DFT results

crystal	space group	system	theory	V/N [Å³ per atom]	experiment
LaScNi$_{2}$Al$_{2}$	P-3m1, trigonal	-	SCAN	18.7	-
Na$_{2}$LaBiSe$_{4}$	P2/m, monoclinic	-	r2SCAN	27.7	-
Ca$_{4}$SmO(BO$_{3}$)$_{3}$	Cm, monoclinic	-	r2SCAN+rVV10	12.5	volume = 12.76 Å³/atom (diffraction)
Na2BiPuSe4	P2/m	-	r2SCAN+rVV10	26.4	-
Cu$_{3}$AgIn	Cm, monoclinic	-	r2SCAN+D3(BJ)-ATM	14.4	-
Ba$_{2}$Mg$_{4}$InSi$_{3}$	P-4m2, tetragonal	-	r2SCAN	25.3	-
MgCdO$_{2}$	R-3m, rhombohedral	-	r2SCAN	11.2	-
Sr2DyCu2GaO7	Ima2	-	r2SCAN+U	12.9	-
Li$_{4}$CaSb$_{2}$	R-3m, rhombohedral	-	r2SCAN	21.9	-
La$_{3}$Y$_{3}$InGa$_{2}$Ge$_{3}$	C2, monoclinic	-	r2SCAN+SOC	26.2	-
CoPt$_{2}$	I4$_{1}$/amd, tetragonal	-	MEAM (force field)	14.1	-
InAl$_{3}$P$_{2}$SbAs	Cm, monoclinic	-1% equibiaxial strain in (100)	HSE06	23.9	-
Pt$_{3}$Te$_{2}$	Cmcm, orthorhombic	-	r2SCAN	20.0	-
CaPdF$_{6}$	P-31c, trigonal	-	r2SCAN	14.1	CaPdF6 (R-3): volume = 14.18 Å³/atom (diffraction)
Li$_{2}$SiO$_{3}$	Cmc2$_{1}$, orthorhombic	-	LDA	9.3	volume = 9.83 Å³/atom (298 K, diffraction)
C$_{3}$H$_{6}$CrN$_{2}$O$_{6}$	P2$_{1}$/m, monoclinic	-2.25% equibiaxial strain in (001)	r2SCAN+rVV10	9.6	-
CaIrAl4Si2	P4/mmm	-	PBEsol	17.8	-
La$_{6}$Sn$_{2}$CN	Fm-3m, cubic	-	r2SCAN	27.6	-
CS$_{2}$	Pnma, orthorhombic	at a pressure of 2 GPa	vdW-DF3-opt2	21.1	-
Ti10CdIn	C2/m	-3% uniaxial strain along [100]	HSE06	17.6	-
CsTaO$_{3}$	Cmmm, orthorhombic	-	r2SCAN	14.9	-
Ca$_{4}$CrN$_{4}$	P-1, triclinic	-	r2SCAN	15.1	-
Cs4LaCe3S8	R-3m	-	r2SCAN+rVV10	31.7	-
Zr$_{4}$PtZn$_{3}$	Pmm2, orthorhombic	-	r2SCAN	18.9	-